Benchmark for Na2UO4 (Pbam)

### Formation energy
| source | value | notes |
|---|---|---|
| MACE-MPA-0 (machine-learned potential) | -2.777 eV/atom | calculated |
| hybrid DFT (HSE06) | -2.761 eV/atom | calculated |
| r2SCAN+D3(BJ) | -2.836 eV/atom | calculated |
| DFT (r2SCAN) | -2.816 eV/atom | calculated |
| r2SCAN+rVV10 | -2.832 eV/atom | calculated |
| DFT (PBEsol) | -2.62 eV/atom | calculated |
| r2SCANh | -2.859 eV/atom | calculated |
| lab | -1897.3 kJ/mol, or -2.8091 eV/atom | formation enthalpy, α, 298.15 K, solution calorimetry |
| lab | -1890 kJ/mol, or -2.798 eV/atom | formation enthalpy, 298.15 K, solution calorimetry |